First-principles data

Within r2SCAN+rVV10, hexagonal Sc3In is found to have a local spin moment on Sc of 0.46 μB. In experiments on it, the ordered moment is 0.045 μB (for Sc, zero-field magnetization extrapolated to T = 0).